With hybrid DFT (HSE06), we obtain for TlAgHgS2 (thallium silver mercury sulfide) in No. 12 a theoretical minimum direct energy gap of 1.32 eV, a theoretical E_gap with SO coupling of 1.00 eV and a theoretical minimum vertical band gap in the presence of SOC of 1.28 eV. Calculations on C18H14N2O4Zn in No. 15 with r²SCAN+rVV10 yield a theoretical minimum direct energy gap of 3.51 eV. Calculations on beta-trilithium tantalate with hybrid DFT (HSE06) yield a theoretical minimum direct energy gap of 6.31 eV and a theoretical E_gap with SO coupling of 6.21 eV. As measured, it has a smallest direct gap of 4.85 eV (diffuse reflectance). Calculations on Cu2O in P21/m with r²SCAN+U+rVV10 yield a theoretical minimum direct energy gap of 0.97 eV. In the lab, Cu2O (cuprite, Pn-3m) shows a band gap of 2.2 eV. With r²SCAN+rVV10, we obtain for AgBeCl4 (silver beryllium chloride) in No. 82 a theoretical minimum direct energy gap of 0.65 eV. Calculations on Ba2ZnSbO6 in R-3m with DFT (r2SCAN) yield a theoretical minimum direct energy gap of 0.34 eV and a theoretical E_gap with SO coupling of 0.29 eV. Calculations on CuSmCaO3Cl in No. 129 with hybrid DFT (HSE06) (remark: 4f levels left out) yield a theoretical minimum direct energy gap of 3.58 eV. With hybrid DFT (HSE06), we obtain for AlLiSiS4 in No. 62 a theoretical minimum direct energy gap of 3.01 eV. With r²SCAN+U, we obtain for FeCuTmSrO5 in No. 99 (remark: 4f levels left out) a theoretical minimum direct energy gap of 1.37 eV. With hybrid DFT (HSE06), we obtain for FeGaF5 (iron gallium fluoride) in No. 12 a theoretical minimum direct energy gap of 3.78 eV. Calculations on BiN2F3 in No. 11 with hybrid DFT (HSE06) yield a theoretical minimum direct energy gap of 6.39 eV, a theoretical E_gap with SO coupling of 5.59 eV and a theoretical minimum vertical band gap in the presence of SOC of 5.67 eV. Calculations on Hg3Ta2SO4F10 in No. 43 with hybrid DFT (HSE06) yield a theoretical minimum direct energy gap of 3.66 eV, a theoretical E_gap with SO coupling of 3.67 eV and a theoretical minimum vertical band gap in the presence of SOC of 3.68 eV. Calculations on Sr2ZrWO6 in P-1 with hybrid DFT (HSE06) yield a theoretical minimum direct energy gap of 0.93 eV. With hybrid DFT (HSE06), we obtain for Gd6WO12 (gadolinium tungsten oxide) in No. 148 a theoretical minimum direct energy gap of 4.45 eV and a theoretical E_gap with SO coupling of 4.27 eV. Calculations on CsK2AgBr4 (cesium potassium silver bromide) in No. 63 with r²SCAN+rVV10 yield a theoretical minimum direct energy gap of 3.49 eV. Calculations on PtNiTeO6 in No. 102 with hybrid DFT (HSE06) yield a theoretical minimum direct energy gap of 2.22 eV and a theoretical E_gap with SO coupling of 2.22 eV.